Computed values

| compound | symmetry | system | theory | remark | result | observed |
|---|---|---|---|---|---|---|
| B6Sb5P | P31m | - | LDA | - | calculated min. direct gap 1.162 eV | - |
| ZnWN2 | P6_3mc | - | r2SCAN + spin-orbit coupling | The undoped crystal's own electrons and holes change the coefficient by 10 μV/K or more up to 10¹⁹ per cm³ at 300 K, up to 10²⁰ at 600 K and up to 10²⁰ at 900 K, and the second set's often at heavier doping and lower temperature too. Those values, of which some even have their sign reversed, hang on the overlap, and on giving electrons and holes the same relaxation time. r2SCAN can close a real gap. HSE06 gives these bands a gap of 0.35 eV | intrinsic Seebeck coefficient along the a axis at room temperature -34 uV/K; intrinsic Seebeck coefficient along the a axis at 600 K -43 uV/K; intrinsic Seebeck coefficient along the a axis at 900 K -44 uV/K; Seebeck coefficient Sc of the undoped material at room temperature -93 uV/K; Seebeck coefficient Sc of the undoped material at 600 K -122 uV/K; Seebeck coefficient Sc of the undoped material at 900 K -122 uV/K | - |
| double perovskite Ca2ScSbO6 | - | (11-3) face | r2SCAN | - | surface energy σ 1.49 J m⁻² | - |
| Rb2MnSnTe4 | Fddd | - | r2SCAN+rVV10 | - | formation energy -0.77 eV atom⁻¹ | - |
| Ca(001) on Al-ended Ti2AlC(0001) (211 MAX structure) | - | - | r2SCAN+rVV10 | - | W_sep 1.35 J m⁻²; work of adhesion (capped at twice the metal surface energy) 1.10 J m⁻²; equilibrium contact angle 0 °; interfacial distance 2.68 Å | - |
| a-Se0.65Ge0.35 | - | - | r2SCAN+rVV10 | a learned potential made the glass; this method failed its lab check; its conductivities tend to be low | Allen-Feldman thermal conductivity at room temperature 0.157 W/mK; thermal diffusivity α at room temperature 0.122 mm²/s | - |
| KAuTe2 | P4/mbm | on the lattice of KAuSe2 | r2SCAN | - | min. optical phonon freq. at Γ (imag. as negative) 30.25 1/cm | - |
| TlUTe2Cl | P2_1/m | - | r2SCAN+rVV10 shifted to the HSE06 gap | - | calculated absorption threshold measured from the band-gap energy 0.14 eV; absorption threshold for vertical transitions at α = 10 μm⁻¹ 2.61 eV; direct-transition absorption coefficient α(589 nm) 4.6 per μm; ideal solar cell efficiency η (thickness L = 0.5 μm, direct absorption) 22.8 % | - |
| hcp ruthenium metal | - | - | r2SCAN | - | elastic stiffness coefficient c13 191.3 GPa; elastic stiffness coefficient c33 683.1 GPa; elastic stiffness coefficient c44 197.0 GPa; isotropic Poisson ratio (VRH) 0.248; polycrystalline longitudinal elastic wave velocity vl 7.050 km s⁻¹; isotropic aggregate VS 4.079 km s⁻¹ | C13 = 168 GPa (hcp, 300 K), C33 = 640.5 GPa, C44 = 181 GPa (hexagonal, single crystal, 298 K), Poisson's ratio = 0.25 (hcp), longitudinal speed of sound = 6.534 km/s (hcp), transverse speed of sound = 3740 m/s (hcp) |
| Sc2SeS2 | Immm | - | phonons at Γ and the response to a field (r2SCAN) | - | total (electronic + ionic) dielectric constant passed to AMSET 18.5; effective polar optical phonon energy 43 meV | - |
| titanite-type CaSi2O5 | C2/c | - | revPBE+D3 | - | cell volume per atom 10.1 Å^3/atom | volume = 10.00 Å³/atom (diffraction) |
| perovskite KMgF3 | Pm-3m | at 300 K | r2SCAN | - | lattice heat conductivity 7.4 W/mK; lattice thermal conductivity κ_pure of isotopically pure material 7.5 W/mK; κ_lat (grain size 100 nm) 6.4 W/mK; thermal diffusivity α (lattice only) 2.6 mm²/s; CV/V 2.82 MJ/(m³ K); mode-heat-capacity-weighted average anharmonic linewidth as a percentage of frequency 2.2 | thermal conductivity = 10 W/(m K) (295 K) |
| Ba4In3Sn | Pmm2 | - | r2SCAN | - | G 14.2 GPa; tensile modulus 35.9 GPa; ν 0.26; crystallographic density Dx 5.09 g/cm³; K 25.0 GPa; elastic anisotropy (universal index) 0.32 | - |
| CsPt2Se3 | R-3m | at 300 K | r2SCAN+rVV10 | - | median group velocity of heat-carrying phonons along the direction of lowest thermal conductivity 0.90 km s⁻¹; median relaxation time of heat-carrying phonons along the lowest-κ direction 38 ps | - |
| GdNbO4(010)/Y2MoO6(010) interface | - | - | r2SCAN+rVV10 | - | W_sep 2.47 J m⁻²; shortest distance across the interface 2.26 Å; interface dipole potential step ΔV -0.114 eV | - |
| WMo2Te2Se4 | P3m1 | Se vacancy, site 1a at 0 0 0.39 | r2SCAN+rVV10 with HSE06 band edges | - | unpaired electron number in the q = 0 state 0.00; unpaired electron number in the q = -1 state 1 | - |